| Crystal | Symmetry | Case | Theory | Calculated band-gap energy [eV] | observed |
|---|---|---|---|---|---|
| Sr2Ir2AlSi | P4mm, no. 99 | - | HSE12 | 0.00 | - |
| zinc metasilicate | R3c, no. 161 | - | GGA-PBEsol | 3.67 | - |
| Al5P3AsSb | R3m, no. 160 | same cell size and shape as Ga5P3AsSb | HSE | 0.70 | - |
| In2Ga2Al3As7 | R3m, no. 160 | - | SCAN+rVV10 | 0.51 | - |
| Cs2Ba3(P2O7)2 | P212121, no. 19 | geometry: r2SCAN | G0W0@r²SCAN | 8.02 | - |
| CsLaIn2Cl6 | R3 | - | B3PW91 | 4.92 | - |
| ZnGeAsSb | Cc | - | r²SCAN+SOC | 0.19 | - |
| AgCuGa2Te2Se2 | C2 | - | HSE | 1.19 | - |
| LaMnPoO6 | C2/c, no. 15 | - | HSE | 2.03 | - |
| lanthanum oxyfluoride | Pnma, no. 62 | - | HSE | 6.50 | - |
| CrGa | Fd-3m, no. 227 | same cell size and shape as CrAl | HSE | 0.00 | - |
| GaAlO3 | P2/m, no. 10 | - | HSE | 4.17 | GaAlO3 (alloy, R-3c): band gap = 6.45 eV (film, XPS energy-loss onset) |
| CrNb2S6 | C2/m, no. 12 | - | HSE | 0.00 | - |
| Ga2BN3 | Imm2, no. 44 | pressurized to 10 GPa | GGA-PBEsol | 2.93 | - |
| YAgHfS4 | Imma | - | r²SCAN | 1.08 | - |
| YbCd2Sb2 | P-3m1 | - | HSE | 0.47 | - |